First-principles data

Compound  Symmetry  System  Theory  Remark  Result  experiment
Sn2InRh3Y3  Amm2  -  r²SCAN  -  dip position in the reflection spectrum 670 nm; reflectance at the dip minimum 43 %  -
N  C2221  at p = 3 GPa  r2SCAN+D3(BJ)  without LO-TO splitting  highest optical phonon frequency at Γ 2422 cm^-1  N2 (Pa-3) at ambient pressure: highest zone-centre phonon 2328 cm⁻¹ (Raman)